Simulation summary

According to r2SCAN with HSE06 band edges, interstitial O in geikielite (MgTiO3) (space group R-3) (remark: further charges may be stable) has a (0/2−) CTL above the VBM of 3.49 eV and a (0/2−) CTL below the CBM of 1.82 eV.

According to perturbation theory (r2SCAN), BiGeTe3 (space group #148) (temperature: 900, bands: hse06, carriers: holes, doping: 19) has a high-frequency dielectric constant ε_∞ used in the AMSET calculation of 14.9.

At the r2SCAN with HSE06 band edges level, Ti vacancy in Bi2Ti2O7 (space group C2/m) (in the growth that favours it most) (remark: further charges may be stable) shows a formation energy (charge -4, Fermi level at VBM) of 9.92 eV.

According to HSE06, niobium oxide dibromide (space group #5) has a calculated direct band gap of 1.95 eV and a calculated E_g (with SOC) of 1.78 eV.

According to LDA, Ba2IrO4 (space group I4/mmm) (-0.5% biaxial strain in the (110) plane) has a calculated band gap E_g of 0.00 eV. Measurements on Ba2IrO4 (I4/mmm) find a band gap of 0.11 eV (film, 295 K, optical absorption edge).

According to Meep, on r2SCAN, Al3BeLaCaSi4 (space group #156) has an extinction ratio of the wire grid at 365 nm of 45.1 dB and a WGP transmission T (λ = 365 nm) of 61 %.

According to r2SCAN+D3(BJ)-ATM, Ga6PAs5 (space group #21) (in the Al6PAs5 lattice) has a calculated band gap E_g of 1.20 eV.

At the r2SCAN level, the (210) surface of BaBiO3 (space group Pm-3m) (ending in BiO (out of BiO2) over BaO) shows an electron work function of 3.10 eV.

According to r2SCAN, Y2LaCa (space group #160) has an absorption cross section per unit volume of a small sphere in water from 400 to 700 nm of 22 μm²/μm³ and an absorption cross section per unit volume of a small sphere in water from 700 to 1350 nm of 5.3 μm²/μm³.

At the SG4 level, AgSr2LiO4 (space group #123) (remark: without LO-TO splitting) shows an ω_max(Γ) of 577 cm^-1.

At the r2SCAN level, Al12Ga6Zn (space group #148) shows a spectral extent of optical hyperbolicity of 0.00 eV and a ⟨ε_2^inter⟩ (800–2500 nm) of 131.

At the r2SCAN+rVV10 level, bismuth (space group #12) shows an EFG tensor eigenvalue V_zz for Bi of -12.2 ×10²¹ V/m², a Bi quadrupolar asymmetry parameter η_Q of 0.29, a Bi quadrupolar coupling magnitude of 125 MHz and a highest zero-field quadrupole resonance frequency of the Bi nuclei of 20.7 MHz. As measured, Bi (R-3m) has a quadrupole coupling of 48.8 MHz (for Bi, for ²⁰⁹Bi, at 300 K, by nuclear quadrupole resonance, on a polycrystal).

At the r2SCAN+rVV10 level, the (100) face of ordered GeTe0.25Se0.75 (space group #31) (Ge2TeSe termination above Ge2Se2, from the bulk band edges) shows a surface ionization energy of 4.57 eV.

According to PBEsol, the (100) face of Eu2CN2Cl2 (space group #12) (9.4 Å thick layer) has an E_surf of 0.75 J m⁻².

At the r2SCAN level, ytterbium orthoaluminate (space group #62) shows an unsigned on-site spin magnetic moment (Yb, w/ SOC) of 0.86 Bohr magnetons and a net spin magnetic moment including spin–orbit interaction of 0.92 μB per formula unit.

According to HSE06, TlBa2SbO6 (space group #87) (pressure: 8 GPa) (remark: without LO-TO splitting) has an ω_max(Γ) of 787 cm^-1.

According to r2SCAN+rVV10, BaSn3S6 (space group P21/m) has a linear pressure coefficient of E_g of -0.5 meV/GPa, a calculated band gap volume deformation potential of 0.02 eV and a bulk modulus (K) of 50.5 GPa.

According to WC, ordered CaCd0.5Zn0.5SeS (space group #25) (m/n superlattice, m = 1, n = 1) (remark: doubtful: it includes the strain energy of another functional's geometry) has a ΔH_f of -1.18 eV atom⁻¹.

At the r2SCAN level, Nd7Co6Al7 (space group P4/mbm) shows a neodymium 5d density of states at the Fermi energy per eV per neodymium atom of 0.44, a cobalt 3d density of states at the Fermi energy per eV per cobalt atom of 0.49 and an aluminum 3p density of states at the Fermi energy per eV per aluminum atom of 0.22.

At the r2SCAN level, In2WPO8 (space group #65) shows a lowest optical phonon frequency at Γ (imaginary shown as negative) of 60.83 cm^-1.

At the r2SCAN+SOC level, Hf3PN6 (space group Cmc21) (remark: The undoped crystal's own electrons and holes change the coefficient by 10 μV/K or more up to 10²¹ per cm³ at 300 K, up to 10²¹ at 600 K and up to 10²¹ at 900 K, and the second set's often at heavier doping and lower temperature too. Those values, of which some even have their sign reversed, hang on the overlap, and on giving electrons and holes the same relaxation time. r2SCAN can close a real gap. HSE06 gives these bands no gap) shows an intrinsic a-axis thermopower at 300 K of 77 uV/K, an intrinsic a-axis thermopower at 600 K of 133 uV/K, an intrinsic a-axis thermopower at 900 K of 177 uV/K, a Seebeck coefficient along b at zero doping and T = 300 K of 45 uV/K, a Seebeck coefficient along b at zero doping and T = 600 K of 76 uV/K and a Seebeck coefficient along b at zero doping and T = 900 K of 112 uV/K.

At the r2SCAN level, RhRuY4 (space group #15) shows a colour parameter L* of 75, an a* (CIELAB colour) of 0.00, a CIELAB yellow-blue coordinate b* of -3 and a C*_ab of 3.

According to HSE06, orthorhombic NiGe (space group Pnma) (+2% uniaxial strain along [001]) has a lowest optical phonon frequency at Γ (imaginary shown as negative) of 107.2 cm^-1.

According to r2SCAN, Ta2Hf2C3 (space group #12) has an EFG tensor eigenvalue V_zz for Hf of -15.5 ×10²¹ V/m², a Hf quadrupolar asymmetry parameter η_Q of 0.40, a Hf quadrupolar coupling magnitude of 1261 MHz, a highest zero-field quadrupole resonance frequency of the Hf nuclei of 266 MHz, an EFG tensor eigenvalue V_zz for Ta of 10.8 ×10²¹ V/m² and a Ta quadrupolar asymmetry parameter η_Q of 0.18.

According to r2SCAN, Ga4V2Er (space group #139) has a mean Bader charge on erbium atoms of 1.49 e, a mean Bader charge on vanadium atoms of 0.67 e and a mean Bader charge on gallium atoms of -0.71 e.

According to r2SCAN+rVV10, Sn3Ti2O10 (space group #35) has a V/N of 11.3 Å³/atom.

According to r2SCAN+rVV10, Bi3OBr7 (space group #156) has a m_e* (DOS) of 1.5 mₑ, a 300 K effective density of conduction-band states N_C of 4.8e+19 cm⁻³, an energy of the next conduction band above the lowest one of 0.92 eV, an effective mass of holes of 1.2 mₑ, a valence-band density-of-states effective mass of 2.0 mₑ and an effective density of states in the valence band at 300 K of 7e+19 cm⁻³.

At the r2SCAN level, AlCoTa4 (space group #124) shows a bare conduction-electron plasma energy E_p of 2.66 eV, a minimum Drude plasma frequency over polarization directions of 2.54 eV, a lowest plasmon energy of 20.00 eV, a percentage of solar radiation absorbed by an opaque slab of 43 %, a luminous transmittance of a 10 nm thick film of 21 % and a spectral extent of optical hyperbolicity of 0.00 eV.

According to r2SCAN with HSE06 band edges, interstitial Se in defect chalcopyrite zinc gallium selenide (space group #82) (growth conditions giving the lowest defect formation energy) (remark: further charges may be stable) has a formation energy (charge -1, Fermi level at VBM) of 4.81 eV.

According to r2SCAN, 189Os Mössbauer spectroscopy of OsTb2B6 (space group #55) has a δ(Os) relative to the ¹⁸⁹Ir source of 0.08 mm/s.

According to r2SCAN, the (10-10) surface of NbMnGe (space group P-62m) (ending in Mn over Ge) has an electron work function of 3.99 eV.

At the r2SCAN level, RuMgSbO6 (space group #102) (temperature: 600 K) shows a 100 × F_cubic/F_harmonic at classical thermal displacements of 20, a four-phonon percentage of the total scattering rate of heat-carrying phonons of 6 and a coherences' conductivity κ_C as a percentage of total lattice thermal conductivity of 6.